{"formula": "GdGa", "sg": "Cmcm", "xc": "r2SCAN meta-GGA", "bulk modulus B_0 [GPa]": 67}
{"formula": "P4N4F8", "sg": "P21/c", "xc": "r2SCAN+rVV10", "bulk modulus B_0 [GPa]": 15}
{"formula": "La2Pt3ZnSi4", "sg": "P-4m2", "xc": "r2SCAN meta-GGA", "bulk modulus B_0 [GPa]": 139}
{"formula": "Mg2Ag3Ga3", "sg": "Pmmm", "xc": "r2SCAN meta-GGA", "bulk modulus B_0 [GPa]": 75}
{"formula": "Hf4 In1 N3", "sg": "P6₃/mmc", "xc": "r2SCAN meta-GGA", "bulk modulus B_0 [GPa]": 198}
{"formula": "orthoferrite SmFeO₃", "sg": "Pnma", "xc": "r2SCAN+U", "bulk modulus B_0 [GPa]": 190, "observed": "bulk modulus = 183 GPa (orthorhombic perovskite, powder, synchrotron XRD in diamond anvil cell)"}
{"formula": "Cr1 F6 Na3", "sg": "P2₁/c", "xc": "r2SCAN+U", "bulk modulus B_0 [GPa]": 54}
{"formula": "Mn3Si4", "sg": "I4/mmm", "xc": "r2SCAN meta-GGA", "bulk modulus B_0 [GPa]": 232}